Computed values

With r2SCAN+U, we obtain for CoF2 [P42/mnm] an electron density of states mass of 22 m_e, an effective density of conduction states at 300 K of 2.7e+21 per cm³, a distance to the next conduction band of its spin of 0.92 eV, a hole mass of 8.4 m_e, a hole density of states mass of 21 m_e and an effective density of valence states at 300 K of 2.5e+21 per cm³.
Calculations on In4GaAlAs6 [No. 8] with r²SCAN yield a volume of 26.5 Å³/atom.
With r2SCAN+U, we obtain for KMn2O4 [No. 2] a mean electron mass of 1.80 m_e.
Calculations on a film of tetragonal CuInSe2 (110) on cubic ScNiSb (110) with r2SCAN+rVV10 yield a work of separation of 1.85 J/m², a shortest distance across of 2.39 Å and an interface dipole of 0.771 eV.
Calculations on Rb2Sc2NpSe6 [No. 12] with r2SCAN+rVV10 yield an energy above hull of 0.0 meV/atom, a cohesive energy of 4.65 eV/atom, a density of 4.84 g/cm³ and a formation energy with spin-orbit coupling of -1.809 eV/atom.
Calculations on Au2HfTe3 [No. 12] with r2SCAN+rVV10 shifted to the HSE06 gap yield a refractive index at long wavelengths of 3.80, an electronic permittivity of 14.5, a refractive index at 589 nm of 4.16, a birefringence at long wavelengths of 0.295, a birefringence at 589 nm of 0.432 and an onset of direct absorption at 1 per μm of 1.11 eV.
Calculations on Zr3VPd12 [No. 123] with r²SCAN yield a site moments (V) of 1.92 μB.
Calculations on HfVSe3Te [Pm] (on the lattice of HfTaSe3Te) with HSE03 yield a calculated band gap of 0.00 eV.
With optB86b-vdW, we obtain for calcium at the strontium position (site 1 of 2) in BaSr3Ti4O12 [No. 123] (on 1 of 6 sublattice sites) (remark: doubtful: it includes the strain energy of another functional's geometry) a substitution energy of 0.42 eV.
Calculations on Cu3Al13O26H10 [No. 166] with r²SCAN yield a density of 3.79 g/cm³, an energy above competing phases of 26 meV/atom and a cohesive energy of 5.42 eV/atom.
With r2SCAN with spin–orbit coupling, we obtain for CB electrons in La2O2Te [No. 139] a Seebeck coefficient at 300 K (doping 1e+18 per cm³) of -710 μV/K, a Seebeck coefficient at 300 K (doping 1e+19 per cm³) of -512 μV/K, a Seebeck coefficient at 300 K (doping 1e+20 per cm³) of -318 μV/K and a Seebeck coefficient at 300 K (doping 1e+21 per cm³) of -142 μV/K.
With HSE06 with spin–orbit coupling, we obtain for the InGaAs (In content 75%)/AlGaSb (Al content 81.25%) heterojunction on a (110) GaSb substrate an electron barrier from the first layer into the second of 1.48 eV, a hole barrier from the first layer into the second of -0.238 eV, a calculated first layer's gap of 0.117 eV and a calculated second layer's gap of 1.36 eV.
Calculations on Ba2Ni5Ge4 [C2/m] with r²SCAN yield a unscreened plasma energy of free electrons of 3.04 eV, a least unscreened plasma energy over polarisations of 1.92 eV, a lowest plasmon of 12.40 eV, a plasmonic quality −ε1/ε2 at 633 nm of 0.09, a sunlight absorbed by an opaque piece of 48 % and a daylight through a 10 nm film of 39 %.
Calculations on Sr2CaAgN [P4/mmm] with r2SCAN+rVV10 yield an absorption of a small sphere in water (400 to 700 nm) of 18 μm²/μm³ and an absorption of a small sphere in water (700 to 1350 nm) of 24 μm²/μm³.
With r2SCAN+rVV10, we obtain for a film of cubic Nb (111) on cubic SrF2 (110), fit 4 a shortest distance across of 2.21 Å and an interface dipole of 2.36 eV.
With r2SCAN+U, we obtain for Sr2NiSbO6 [I4/m] a rms displacement along one axis at 0 K (Sr) of 0.040 Å, a rms displacement along one axis at 0 K (Ni) of 0.036 Å, a rms displacement along one axis at 0 K (Sb) of 0.028 Å and a rms displacement along one axis at 0 K (O) of 0.059 Å.
As measured, Co2GeO4 (Fd-3m) has an optical gap of 3.16 eV (at an unstated temperature, by diffuse reflectance spectroscopy). With HSE06, we obtain for Co2GeO4 [Fd-3m] a calculated band gap of 3.30 eV.
With r²SCAN, we obtain for a (001)-oriented surface of Sr2Pt4Ga3Al [No. 115] (top layer a half layer of Sr, then Pt) a work function of 2.23 eV.
Calculations on a (001)-oriented surface of BaAgScTe3 [No. 11] (top layer Te, then Te and Sc, from the bulk band edges) with HSE06 yield a surface electron affinity of 4.28 eV.
With r²SCAN, we obtain for Li2ScO2F [No. 59] a mean electron mass of 2.20 m_e.
Experimentally, KGdW2O8 (C2/c) has a refractive index of 2.02 (at 800 nm). Calculations on alpha-KGdW2O8 with r2SCAN shifted to the HSE06 gap yield a refractive index at long wavelengths of 2.06, an electronic permittivity of 4.23, a refractive index at 589 nm of 2.11, a birefringence at long wavelengths of 0.045, a birefringence at 589 nm of 0.048 and a Abbe number of 31.
Calculations on Li2YPuF8 [No. 82] with HSE06 yield a calculated band gap of 3.71 eV.
With PBEsol, we obtain for LuZr3N4 [No. 221] a density of states within about 0.2 eV of the Fermi level of 0.272 states/eV per atom, a shear modulus (Hill average) of 164.6 GPa, a Young's modulus (Hill average) of 405.3 GPa, an elastic constant C11 of 529.9 GPa, an elastic constant C12 of 111.7 GPa and an elastic constant C44 of 140.2 GPa.
Calculations on MnAlTe4 [No. 10] with r2SCAN+rVV10 yield a largest spin moment within a sphere of 3.50 μB.
With r²SCAN, we obtain for Sr2PdLiAs2 [No. 59] (remark: doubtful: it includes the strain energy of another functional's geometry) an energy relative to the Amm2 order of 16.88 meV/atom.
With LDA (VWN), we obtain for LaAu2Ge2 [No. 139] a density of states within about 0.2 eV of the Fermi level of 0.290 states/eV per atom.
Calculations on Y3CoAu [C2/m] with r²SCAN yield a volume of 24.2 Å³/atom.
Calculations on K3CmF8 [No. 139] with r²SCAN yield an electrons per atom (filled shells, K 3p) of 6.0, a band centre from the valence band top (filled shells, K 3p) of -9.40 eV, an electrons per atom (filled shells, Cm 6d) of 1.2, a band centre from the valence band top (filled shells, Cm 6d) of -2.75 eV, an electrons per atom (filled shells, Cm 5f) of 6.5 and a band centre from the valence band top (filled shells, Cm 5f) of -2.05 eV.
With PBEsol, we obtain for Si3C [No. 160] (10 GPa) a volume of 13.1 Å³/atom.
Calculations on Al2SnO5 [No. 8] (temperature: 300, grain: 1) with r²SCAN yield a lattice thermal conductivity along c at 300 K by the Boltzmann equation in r2SCAN of 18.56 W/(m K).
Calculations on ZrSn2F8 [C2/m] with r2SCAN+rVV10 yield a field gradient Vzz (Zr) of -12.3 ×10²¹ V/m², a field gradient's asymmetry (Zr) of 0.66, a quadrupole coupling size (Zr) of 52.4 MHz, a highest NQR line (Zr) of 14.7 MHz, a field gradient Vzz (Sn) of -15.8 ×10²¹ V/m² and a field gradient's asymmetry (Sn) of 0.49.
Calculations on Fe4PtPd2Ni3 [No. 99] with PBEsol (remark: without LO-TO splitting) yield a top optical phonon of 283 cm-1.